Q: What does r2SCAN meta-GGA give for Sm3Ir2Si2 (Cmcm)?
A: The C44 is 55.2 GPa, the C55 is 67.6 GPa and the C66 is 48.0 GPa.

Q: What does r2SCAN meta-GGA give for HfSiSe (hafnium silicon selenide) (P4/nmm)?
A: The (ρλ)_max (worst transport axis) is 160 ×10⁻¹⁶ Ω m².

Task: estimate the DFT (PBEsol) result for HfTa4C3N (Cm).
Answer: power reflection coefficient at 589 nm 58.80 %, real part of the complex refractive index at 589 nm 3.240 and real part of the complex refractive index at 193 nm 2.205

Task: estimate the r2SCAN meta-GGA result for NbNiIrGa (I-4m2).
Answer: optical reflectivity R at 450 nm 51 %, optical reflectivity R at 550 nm 53 %, optical reflectivity R at 633 nm 59 % and optical reflectivity R at 650 nm 59 %

Task: estimate the r²SCAN+rVV10 result for the Sm2PbTe (101) surface (I41/amd).
Answer: specific surface energy 0.9 J/m²

Task: estimate the r²SCAN+rVV10 with HSE06 band edges result for P-4m2 AlInP2(112) [zincblende (110)] on F-43m BeTe(110).
Answer: hole barrier from AlInP2 into BeTe -0.407 eV and electron barrier from BeTe into AlInP2 -0.604 eV

Q: What does r2SCAN meta-GGA give for La2AuGa12 (P4/nbm)?
A: The unscreened plasma frequency is 3.64 eV, the Fermi velocity vF (rms) is 6.28 ×10⁵ m/s, the bulk resistivity × electron mean free path is 25.9 ×10⁻¹⁶ Ω m², the lowest free-carrier plasma energy is 2.58 eV, the maximum Drude plasma frequency is 4.07 eV and the ρλ product along the best axis is 21.3 ×10⁻¹⁶ Ω m².

Q: What does r2SCAN meta-GGA give for YWN3 (P21/m) (at 600 K)?
A: The lattice thermal conductivity along the a axis is 3.1 W m⁻¹ K⁻¹, the LTC along the b-axis is 6.5 W m⁻¹ K⁻¹ and the c-axis lattice thermal conductivity is 3.7 W m⁻¹ K⁻¹.

Q: What does r2SCAN meta-GGA give for Sc8As3Te4Se (R-3m)?
A: The distance between the nearest scandium and arsenic atoms is 2.68 angstrom, the distance between the nearest scandium and selenium atoms is 2.75 angstrom and the distance between the nearest scandium and tellurium atoms is 2.95 angstrom.

Task: estimate the r2SCAN meta-GGA result for NbMo14Cr (P4/mmm).
Answer: volume-specific absorption cross-section σ_abs/V of a small sphere in H₂O (400–700 nm) 9.3 μm²/μm³ and volume-specific absorption cross-section σ_abs/V of a small sphere in H₂O (700–1350 nm) 4.2 μm²/μm³

Q: What does r2SCAN meta-GGA give for MoFeAl (I4mm)?
A: The d(log moment)/d(log volume) is 2.12 and the B is 172 GPa.

Task: estimate the r2SCAN meta-GGA result for K5CuAs2 (R-3m).
Answer: conduction-band effective mass 0.24 m0

Task: estimate the r2SCAN meta-GGA result for Ba2PdPoO6 (Fm-3m).
Answer: highest pure quadrupole resonance frequency of oxygen 2.71 MHz

Q: What does r²SCAN+U+rVV10 shifted to the HSE06 gap give for MnGeBr4 (C2/m)?
A: The refractive index at 589 nm nearly normal to the bc plane is 2.23, the index of refraction for b-polarized light (589 nm) is 2.33 and the refractive index at 589 nm at 5° to the c axis is 2.36.

Task: estimate the DFT (PBEsol) result for MgLaCo2P2 (P-3m1).
Answer: min. optical phonon freq. at Γ (imag. as negative) 111.2 cm-1

Q: What does r2SCAN meta-GGA give for Ra3Sc4O9 (R-3m)?
A: The shear modulus G is 63 GPa and the Young's modulus of elasticity is 164 GPa.

Task: estimate the r2SCAN meta-GGA result for Zn2Sn (Cmcm) (remark: metallic, and in good metals electrons carry most of the heat).
Answer: K/G 2.99, longitudinal speed of sound 3.64 km/s, S-wave velocity VS 1.75 km/s, average speed of sound 1.97 km/s, Debye temperature TD 221 K and minimum lattice thermal conductivity κ_min 0.56 W m⁻¹ K⁻¹

Task: estimate the r2SCAN meta-GGA result for HfZr9Zn2 (P4/mmm).
Answer: magnitude of the Zn quadrupole coupling constant 2.22 MHz and highest pure quadrupole resonance frequency of zinc 0.667 MHz

Task: estimate the r²SCAN+rVV10 result for Na2AgCuCl4 (Pmn21).
Answer: Vzz at the Na nucleus -0.41 ×10²¹ V/m², EFG asymmetry parameter η at the Na site 0.25, magnitude of the Na quadrupole coupling constant 1.03 MHz, highest pure quadrupole resonance frequency of sodium 0.523 MHz, Vzz at the Ag nucleus 7.68 ×10²¹ V/m² and EFG asymmetry parameter η at the Ag site 0.10

Q: What does r2SCAN meta-GGA give for Y2(SO4)3 (yttrium sulfate) (R-3c)?
A: The high-frequency dielectric constant is 2.32, the phonon contribution to the static permittivity is 3.51, the refr. index is 1.52, the birefringence δ is 0.017, the reflectivity below the band gap is 0.043 and the electronic polarizability αe is 21.2 Å³ per formula unit.

Task: estimate the r²SCAN+rVV10 result for a random alloy of InAs0.378Sb0.622 (F-43m).
Answer: mean nearest-neighbour In–As distance 2.66 angstrom and mean nearest-neighbour In–Sb distance 2.81 angstrom

Task: estimate the PET-OMat-S (machine-learned potential) result for Bi2AsN (P4/mmm).
Answer: min. optical phonon freq. at Γ (imag. as negative) -273.8 cm-1

Task: estimate the HSE06 hybrid DFT result for Cl vacancy in Rb2PtCl6 (Fm-3m).
Answer: (0/+1) donor level above the valence band 1.03 eV, (0/+1) donor level below the conduction band 2.12 eV, (−1/0) acceptor level above the valence band 2.99 eV and (−1/0) acceptor level below the conduction band 0.16 eV

Task: estimate the r2SCAN meta-GGA result for ZrTa2C2 (Immm).
Answer: Fermi-level density of states 0.29 per eV per atom

Task: estimate the r2SCAN meta-GGA result for HfVF6 (Fm-3m).
Answer: magnetic moment per atom 0.0 μB per atom

Q: What does RPA on RPBE's orbitals, for r²SCAN+rVV10's lowest face give for Li2GeO3 (lithium metagermanate) (Cmc21)?
A: The E_surf (RPA) is 0.70 J/m².

Q: What does r2SCAN meta-GGA give for Zn(Pd) (15-fold site) in V3Pd4 (Cmmm) (1/16 substitution)?
A: The lattice parameter along the a axis is 4.785 angstrom, the cell parameter along the b axis is 8.282 angstrom, the unit cell dimension c is 4.960 angstrom, the average distance from the dopant site to its 15 nearest neighbors is 2.893 angstrom and the relative change in volume per atom is -0.234 %.

Q: What does MACE-MPA-0 (machine-learned potential) give for TaNb5S6 (P-31m) (+3% (0001) biaxial strain, out-of-plane dimension fixed)?
A: The E_strained − E_unstrained is 38.86 meV atom⁻¹ and the mean in-plane normal stress in the tension-positive convention is 12.08 GPa.

Task: estimate the r2SCAN meta-GGA result for Ca2Pd2AgIn5 (P4/mbm).
Answer: lightness in the CIE L*a*b* color space 87, a* -1, yellowness (b*) 6 and chroma in the CIE L*a*b* colour space 6

Q: What does r²SCAN + spin-orbit coupling give for Ti2Co7 (Fmmm)?
A: The spin contribution to the magnetization is 1.02 T.

Task: estimate the PET-OMat-S (machine-learned potential) result for MgSc2Se2Te2 (P1).
Answer: min. optical phonon freq. at Γ (imag. as negative) 47.47 cm-1

In the lab, unstrained ZnSnAs2 (I-42d) shows a volume of 25.04 Å³/atom (diffraction).
Task: estimate the PET-OMat-S+D3(BJ) (machine-learned potential) result for chalcopyrite ZnSnAs2 (I-42d) (-0.8% uniaxial strain along [001]).
Answer: mean atomic volume 25 Å^3/atom